Calculations on Na2Al2Si3O10·3H2O in Cc with r2SCAN shifted to the HSE06 gap yield a long-wavelength limit of the optical refractive index n∞ of 1.49, an ion-clamped dielectric constant of 2.23, an optical constant n at 589 nm of 1.50, an optical birefringence (λ → ∞) of 0.008, a double refraction for 589 nm light of 0.008 and an Abbe number (νd) of 78. Experiment gives Na2Al2Si3O10(H2O)3 (paranatrolite) a refractive index of 1.493 (at 589 nm, greatest principal value).
With r²SCAN, we obtain for O7Si2SrZr in C2 a B/G of 2.19, a longitudinal wave speed cL of 7.47 km s⁻¹, a speed of sound (transverse waves) of 3.98 km s⁻¹, an average sound velocity of 4.45 km s⁻¹, a TD of 564 K and a κph,min of 1.6 W/m·K.
Calculations on the (100) surface of Co3NiSiGe in Pmn21 (5.5 Å film) with SOGGA yield a density of states within about 0.2 eV of the Fermi energy of 1.094 states/eV per atom, a near-EF spin polarization of -47.31 % and a max. atomic spin moment ms of 1.165 μ_B.
Calculations on antimony oxychloride in P4/nmm with rev-vdW-DF2 yield a V/N of 18 A^3/atom. Experiment gives SbOCl (P21/c) a volume of 22.66 Å³/atom (diffraction).
With HSE06 + spin-orbit coupling, we obtain for pyrite-type palladium diarsenide a Seebeck coefficient at zero doping and 300 K with 1/τ(E) ∝ DOS(E) of 14 uV/K, a Seebeck coefficient at zero doping and 600 K with 1/τ(E) ∝ DOS(E) of 10 uV/K and a Seebeck coefficient at zero doping and 900 K with 1/τ(E) ∝ DOS(E) of 4 uV/K.
Calculations on C28H36S2 in P-1 with r2SCAN+rVV10 yield a NN C–H separation of 1.08 Å, a smallest carbon–carbon separation d_min of 1.36 Å and a NN C–S separation of 1.73 Å.
With r²SCAN, we obtain for BKO8S2 in P4/ncc (300 K) a median group speed of heat-carrying modes in the direction of poorest heat conduction of 1.8 km s⁻¹ and a median relaxation time of heat-carrying phonons along the lowest-κ direction of 5.7 ps.
With r²SCAN, we obtain for La2Mg15Sc2 in R-3m a mean Bader charge on lanthanum atoms of 1.13 e and a mean Bader charge on scandium atoms of 0.71 e.
Calculations on the interface between amorphous TixSi1−xO2 (x = 0.7) and single-layer WS2 with r2SCAN with hybrid band edges (remark: a learned potential made the glass; this method failed its lab check) yield an Ev(WS2) - Ev(Ti0.7Si0.3O2) of 3.224 eV.
With r2SCAN+rVV10, we obtain for WC(11-20) deposited on SrCO3(001), lattice match 2 a shortest nearest-neighbour distance across the interface of 2.19 Å and an interface dipole of 4.26 eV.
Calculations on the (11-20) surface of FeCo5Pd in R3m (5.1 Å film) with r²SCAN yield a magnetic moment per atom of 1.8 μ_B/atom.
Calculations on CaRhSi4 in C2/m with r²SCAN yield a DOS at EF of 0.30 per eV per atom.
Calculations on the (101) surface of Bi2MgNi2Zr in I-42d (outermost layer half a plane of Ni, subsurface MgBi) with r²SCAN yield a scalar surface stress ½ Tr f (positive if tensile) of 1.0 N/m.
Calculations on As2Ba2Mg2O in P6_3/mmc with r²SCAN yield a formation energy from the elements of -1.7 eV atom⁻¹.
Calculations on AgBaGe3 in Fmm2 with PET-MAD-S 1.6 (machine-learned potential) yield a V/N of 23 A^3/atom.
With r²SCAN, we obtain for the (01-15) surface of S2Se3Y6 in R-3m a work function Φ of 2.9 eV.